Computed values

Within PBEsol, the (11-20) CuPt-ordered As2GaIn surface (#160) (4.2 Å film) is found to have a mean distance to the nearest neighbour of 2.464 Å, a distance between the film's outermost nuclei of 2.799 Å and a shortest distance between two atoms of 2.413 Å.
Within a calculation of effective masses (r²SCAN on HSE06's structure, without spin-orbit coupling), La2PbS4 (#122) is found to have a hole mass in the lightest direction of 1.02 mₑ, a hole mass in the heaviest direction of 11.54 mₑ, a holes' distance to the next band at their edge of 0.06 eV, an electrons' least distance to the next band, among the states near their edge of 0.37 eV, a holes' least distance to the next band, among the states near their edge of 0.00 eV and a mean mass of the heavier carrier in r2SCAN of 1.47 mₑ.
Within r²SCAN+rVV10, CsFeSSe (#12) is found to have a density of 4.20 g/cm³, an energy above competing phases of -11 meV/atom and a cohesive energy of 3.92 eV/atom.
As2CsCu3Na2 (#166) was studied in HSE06, where its calculated least direct gap equals 1.04 eV.
When LaAlO3 (Pm-3m) is measured, the volume is 11.11 Å³/atom (diffraction). lanthanum aluminum oxide (#74) was studied in PBE, where its volume equals 11 Å³/atom.
A neutral silicon-on-tin antisite (next to 4 Ge) in Ge5Si3Sn2 (#8) (30-atom cell, from the pure elements) was studied in PBE, where its formation energy equals -0.2 eV.
Ga2SeTe3Tl2 (#28) was studied in PET-OMAD-S (machine-learned potential), where its formation energy equals -0.4 eV/atom.
Within a test of r²SCAN's magnetic order (no splitting calculated), Mn2OTe (P4/mmm) is found to have a mean altermagnetic splitting in HSE06 of 0.000 eV.
Within r²SCANh, GaAl3P4 (P21) is found to have a magnetic moment of 0.0 μB/atom.
In the lab, AlBO3 (R-3c) shows a = 4.464, c = 13.745 Å (diffraction). calcite-type aluminum orthoborate (#167) was studied in PBEsol, where its density equals 3.587 g/cm³, its mean distance to the nearest neighbour equals 1.492 Å, its lattice constant a equals 4.478 Å, its lattice constant c equals 13.72 Å and its mean distance from the Al site to its 6 nearest neighbours equals 1.926 Å.
B2C2Y (#55) was studied in PBEsol, at 300 K with vibrations, where its volume at 300 K with vibrations by PBEsol equals 10.41 Å³ per atom.
Within PBEsol, Mo2PSi (#187) is found to have a density of states within about 0.2 eV of the Fermi level of 0.444 states/eV per atom, a mean Fermi velocity of 4.441 10⁵ m/s, a shear modulus (Hill average) of 131.1 GPa, a Young's modulus (Hill average) of 329.2 GPa, an elastic constant C11 of 328.1 GPa and an elastic constant C12 of 125.3 GPa.
BaCdGeS4 (#82) was studied in r2SCAN, where its volume equals 27 Å³/atom.
Pt2Al3 (P-3m1) was studied in PBEsol, where its volume equals 16 Å³/atom.
Measurements on As2CaMg2 (P-3m1) find a volume of 23.26 Å³/atom (diffraction). As2CaMg2 (#164) was studied in PBE, where its volume equals 24 Å³/atom.
In the lab, TiB2 (P6/mmm) shows a resistivity of 6.6 μΩ cm (single crystal, 298 K) and a resistivity of 6.5 μΩ cm (single crystal, along c, 293 K). AlB2-type titanium diboride (#191) was studied in r2SCAN, where its resistivity from phonons at 300 K (in the basal plane) equals 6.358 μΩ cm, its resistivity from phonons at 300 K (along c) equals 8.016 μΩ cm, its electron-phonon coupling constant λ equals 0.124 and its electrons' mean free path at 300 K equals 37.47 nm.
Within VASP (PBEsol with hybrid band edges), GaN with 10^17.7 magnesium dopant atoms per cubic centimetre, synthesized at 1400 °C with the anion share set to 1 is found to have an acceptor level of 0.529 eV.
antifluorite potassium telluride was studied in PBEsol, where its shear modulus (Hill average) equals 6.97 GPa, its Young's modulus (Hill average) equals 17.98 GPa, its elastic constant C11 equals 24.07 GPa, its elastic constant C12 equals 9.40 GPa and its elastic constant C44 equals 6.73 GPa.
2H-LiNbSe2 (P63/mmc) was studied in HSE06, where its formation energy equals -1.2 eV/atom.
thallium(I) orthophosphate (#173) was studied in HSE06, where its formation energy equals -1.6 eV/atom.
Within PBE, AsLaZr (#129) is found to have a largest atomic moment of 0.16 μB, a magnetisation of 0.06 T, a size of the spin polarisation at Fermi level of 1 % and a lead of parallel spins over the best other order of 4 meV per magnetic atom.
In2GaP3 (P3m1) was studied in GLLB-SC, where its hole mass (harmonic mean over directions) equals 0.203 m_e.
rock-salt magnesium telluride was studied in r2SCAN, where its electron effective mass equals 0.24 m_e.
Within r2SCAN, F4InNa (#143) is found to have a calculated least direct gap of 4.83 eV.
Hg2ITe (#63) was studied in r²SCAN+D3, where its calculated band gap equals 1.2 eV.
Measurements on Rb2S (Fm-3m) at ambient pressure find a volume of 37.31 Å³/atom (diffraction). cubic rubidium sulphide (at 2 GPa) was studied in r2SCAN, where its volume equals 36 Å³/atom.
Within r2SCAN, Ba6H2O7 (#1) is found to have a volume of 19 Å³/atom.
F8O3Sn2Ta2 (#2) was studied in r²SCAN+rVV10, where its volume equals 15 Å³/atom.
CaO2Pd (#12) was studied in r²SCAN+rVV10, where its density equals 5.72 g/cm³, its energy above competing phases equals 117 meV/atom and its cohesive energy equals 5.00 eV/atom.
Mo3N4Zr (#187) was studied in SevenNet-0 (machine-learned potential), where its shear modulus (Hill average) equals 53.05 GPa, its Young's modulus (Hill average) equals 150.2 GPa, its elastic constant C11 equals 339.4 GPa, its elastic constant C12 equals 256.7 GPa, its elastic constant C13 equals 262.8 GPa and its elastic constant C33 equals 442.3 GPa.
In the lab, Re (P63/mmc) shows a = 2.761, c = 4.458 Å (hcp, X-ray diffraction) and a density of 21.02 g/cm³ (at STP). Within PBEsol, hexagonal close-packed rhenium is found to have a lattice constant a of 2.751 Å, a lattice constant c of 4.443 Å, a density of 21.25 g/cm³ and a mean distance to the nearest neighbour of 2.731 Å.
Al3Cs2P6Zn3 (#155) was studied in r2SCAN, where its magnetic moment equals 0.0 μB/atom.